AgF6P (R-3, No. 148)
functional: r²SCAN+rVV10
calculated E_g^dir: 3.97 eV

Be4Ir3Ru2Si (R-3m, No. 166)
functional: r²SCAN
ΔE_f: -0.57 eV/atom

BV2 (P-3m1), on the lattice of CV2
functional: PBEsol
calculated band gap: 0.00 eV

In2LiMoZr2 (P4/mmm, No. 123)
functional: a learned potential, harmonic, on a structure that the potential relaxed and DFT didn't
wavenumber of the lowest-lying q = 0 optical phonon computed with an ML potential (negative for an unstable mode): 61 cm^-1
highest Γ-point phonon frequency without LO-TO splitting (machine-learning potential): 333 cm^-1
phonon ω_min over cell-doubling q (ML potential, < 0 if imaginary): 37 cm^-1
largest imaginary phonon frequency from a machine-learning potential (given as negative, 0 if none): 0 cm^-1
maximum phonon frequency (machine-learning potential): 337 cm^-1
first moment of the normalised phonon DOS from a machine-learned potential: 163 cm^-1

CuRhZr4 (P4/nbm, No. 125)
functional: PBEsol
ξ_0 (clean limit): 155 nm
product λ⟨ω²⟩ of EPC constant and mean square phonon frequency: 132 meV²
spread of SC gap Δ(k) over the FS: 44 %
intrinsic London penetration depth: 86 nm
ω_ln: 13.7 meV

Ni2ZnP (Pmn21), no spin
functional: r²SCAN
D_calc: 7.29 g/cm^3
cohesive energy: 3.90 eV/atom
DOS at the Fermi level: 0.34 per eV per atom

YB6 (Pm-3m), at 2.5 GPa
functional: PBEsol
DOS near E_F (about ±0.2 eV): 0.119 states/eV per atom

breithauptite (NiSb) (P63/mmc)
functional: PBEsol
lowest zone-center optical phonon frequency (negative if imaginary): 133.3 cm^-1
basal-plane ρ_e-ph at 300 K: 8.214 μΩ cm
phonon-induced electrical resistivity in the c direction at 300 K: 10.57 μΩ cm
λ_ep: 0.293
electronic mean free path at T = 300 K: 11.88 nm

HRb (Fm-3m, No. 225), lattice parameters set to KH values
functional: PBEsol
remark: without LO-TO splitting
top zone-centre optical mode: 576 cm^-1

Li2O5SiZr (P4/nmm, No. 129)
functional: HSE06
calculated E_g^dir: 6.78 eV

C4Th3Y (Pm-3m, No. 221)
functional: r²SCAN
total magnetic moment per atom: 0.00 μB/atom

BeS2Zn (P-4m2, No. 115), uniaxially strained by -1.2% along [100]
functional: HSEsol
calculated band gap: 3.85 eV

BeS2Sn (P-4m2, No. 115), lattice parameters set to BeZnS2 values
functional: r²SCAN
DOS near E_F (about ±0.2 eV): 0.271 states/eV per atom
average v_F: 5.600 10⁵ m/s

HO3Sb (Fdd2, No. 43)
functional: G₀W₀@r²SCAN (with r²SCAN's spin-orbit coupling added)
calculated lowest direct G₀W₀ quasiparticle gap including SOC: 4.20 eV
calculated G0W0+SOC direct–fundamental gap difference: 0.00 eV

Mg2(SO4)(TeO3) (P1)
functional: r²SCAN
D_calc: 3.43 g/cm^3
cohesive energy: 4.55 eV/atom

FeMn3 (P-3m1, No. 164)
functional: PBE
shear modulus: 95 GPa
Young modulus: 217 GPa

rhombohedral BaO3Ti, (0001) biaxial strain, ε = +1.5%
functional: PBEsol
remark: without LO-TO splitting
top zone-centre optical mode: 514 cm^-1
observed: unstrained BaO3Ti (R3m): highest zone-centre phonon 522 cm⁻¹ (single crystal, Raman scattering)

Au2Nb3 (I4/mmm, No. 139)
functional: r²SCAN
ΔE_f: -0.19 eV/atom

YB2C2 (P4/mbm)
functional: PET-OMAD-S (machine-learned potential)
K_0: 185 GPa
observed: bulk modulus 116 GPa (polycrystal)

O6TeTl2 (P321, No. 150)
functional: r²SCAN+rVV10
electron effective mass: 0.15 m0

AlLiSe2 (Pna21, No. 33)
functional: DD-r²SCANH with spin-orbit coupling
minimum direct energy gap less the fundamental gap with the dielectric-dependent hybrid DD-r²SCANH: 0.00 eV

Nb3Si2 (P4/mbm, No. 127)
functional: r²SCAN
solar absorptance of a flat surface: 43 %
plasmonic figure of merit −ε′/ε″ at 633 nm: 0.00
633 nm reflectivity: 55 %
T_vis (10 nm film): 24 %

CoKO2 (I-42d, No. 122)
functional: r²SCAN+U
atomic volume: 14.8 Å^3/atom
observed: CoKO2 (P4/nmm): volume 14.36 Å³/atom (diffraction)

Ag2F (P-4m2)
functional: HSE06
total magnetic moment per atom: 0.00 μB/atom

Cd6HgSe2Te8Zn3 (C2, No. 5)
functional: r²SCAN
D_calc: 5.860 g/cm^3
average nearest-neighbour interatomic distance: 2.692 Å
a: 6.341 Å
b lattice parameter: 31.73 Å
c-axis length: 6.337 Å
angle β between the conventional lattice vectors a and c: 90.00 °

ZrAu2In (Fm-3m), on the lattice of ZrCu2In
functional: LDA (VWN)+SOC
DOS near E_F (about ±0.2 eV): 0.308 states/eV per atom

AgKSc2Se4 (Imma, No. 74)
functional: r²SCAN
total magnetic moment per atom: 0.00 μB/atom

Zr2Rh3Sn3 (P63/mcm)
functional: PBE
D_calc: 8.88 g/cm^3
energy above the lowest-energy combination of other phases: 99 meV/atom
cohesive energy: 5.48 eV/atom
DOS at the Fermi level: 0.63 per eV per atom

O3Sb2 (Pccn, No. 56)
functional: r²SCAN
D_calc: 5.64 g/cm^3
energy above the lowest-energy combination of other phases: -58 meV/atom
cohesive energy: 4.09 eV/atom
observed: density 5.7 g/cm³ (valentinite); O3Sb2 (phase not stated): cohesive energy 4.14 eV per atom (heats of formation)

W2PdB2 (Immm), on the lattice of W2CoB2
functional: LDA
calculated band gap: 0.00 eV

LiAuF2 (P63/mmc)
functional: r²SCAN
atomic volume: 11.9 Å^3/atom

La3Pd4Zn4 (Immm)
functional: r²SCAN
shear modulus: 19 GPa
Young modulus: 52 GPa